DFT results

1. copper molybdate-III: r²SCAN+U largest atomic magnetic moment 0.72 Bohr magnetons, magnetisation μ0M 0.00 T, ferromagnetic stabilization energy relative to the lowest competing magnetic order -12 meV per magnetic atom
2. Ba3Ru2O7 (I4/mmm): r²SCAN (remark: the magnetic order is undecided) largest atomic magnetic moment 1.15 Bohr magnetons, magnetisation μ0M 0.28 T, unsigned degree of spin polarisation at EF 76 %, ferromagnetic stabilization energy relative to the lowest competing magnetic order 0.0 meV per magnetic atom
3. MnPt (P4/mmm): r²SCAN largest atomic magnetic moment 4.05 Bohr magnetons, magnetisation μ0M 0.00 T, unsigned degree of spin polarisation at EF 0.00 %, ferromagnetic stabilization energy relative to the lowest competing magnetic order -182 meV per magnetic atom [observed: ordered moment = 4.3 μB (powder, for Mn, 295 K, neutron diffraction)]
4. AlCaFeGe2 (P3m1): r²SCAN largest atomic magnetic moment 3.10 Bohr magnetons, magnetisation μ0M 0.00 T, ferromagnetic stabilization energy relative to the lowest competing magnetic order -174 meV per magnetic atom
5. Cu2NpS5Sr2 (C2/m): r²SCAN (remark: the magnetic order is undecided) largest atomic magnetic moment 3.00 Bohr magnetons, magnetisation μ0M 0.00 T, ferromagnetic stabilization energy relative to the lowest competing magnetic order -1 meV per magnetic atom
6. Cr2InNb3 (P-1): r²SCAN largest atomic magnetic moment 2.51 Bohr magnetons, ferromagnetic stabilization energy relative to the lowest competing magnetic order -264 meV per magnetic atom
7. CuFeO2 (cuprous ferrite) (I-42d): r²SCAN+U largest atomic magnetic moment 3.69 Bohr magnetons, magnetisation μ0M 0.00 T, ferromagnetic stabilization energy relative to the lowest competing magnetic order -214 meV per magnetic atom [observed: CuFeO2 (delafossite, rhombohedral, R-3m): saturation moment per atom = 1.25 μB (powder, in a saturating field, 8 K, pulsed-field magnetization); CuFeO2 (R-3m): ordered moment = 4.4 μB (for Fe, by neutron diffraction)]
8. GdTl3 (Pm-3m): r²SCAN largest atomic magnetic moment 7.23 Bohr magnetons, magnetisation μ0M 0.00 T, unsigned degree of spin polarisation at EF 0.00 %, ferromagnetic stabilization energy relative to the lowest competing magnetic order -9 meV per magnetic atom
9. FMnSe3V (Cm): r²SCAN+rVV10 largest atomic magnetic moment 3.47 Bohr magnetons
10. CrCuFePtW4 (P4/nmm): r²SCAN (remark: the magnetic order is undecided) largest atomic magnetic moment 3.13 Bohr magnetons, ferromagnetic stabilization energy relative to the lowest competing magnetic order -155 meV per magnetic atom
11. Y3CoO6 (Cmc21): r²SCAN+U largest atomic magnetic moment 2.79 Bohr magnetons, magnetisation μ0M 0.35 T, ferromagnetic stabilization energy relative to the lowest competing magnetic order 1 meV per magnetic atom
12. In3VO6 (R-3): r²SCAN+U (remark: the magnetic order is undecided) largest atomic magnetic moment 1.57 Bohr magnetons, magnetisation μ0M 0.19 T, ferromagnetic stabilization energy relative to the lowest competing magnetic order 0.0 meV per magnetic atom
13. CoCrP3PdSr (Cmc2_1): r²SCAN largest atomic magnetic moment 2.83 Bohr magnetons, magnetisation μ0M 0.28 T, unsigned degree of spin polarisation at EF 27 %, ferromagnetic stabilization energy relative to the lowest competing magnetic order 18 meV per magnetic atom
14. ε-iron carbide: r²SCAN largest atomic magnetic moment 2.31 Bohr magnetons, magnetisation μ0M 2.00 T, unsigned degree of spin polarisation at EF 45 %, ferromagnetic stabilization energy relative to the lowest competing magnetic order 27 meV per magnetic atom [observed: Fe3C (Pnma): saturation magnetisation = 1.5 T]
15. BiInTi6 (Amm2): r²SCAN largest atomic magnetic moment 1.04 Bohr magnetons, magnetisation μ0M 0.00 T, unsigned degree of spin polarisation at EF 0.00 %, ferromagnetic stabilization energy relative to the lowest competing magnetic order -48 meV per magnetic atom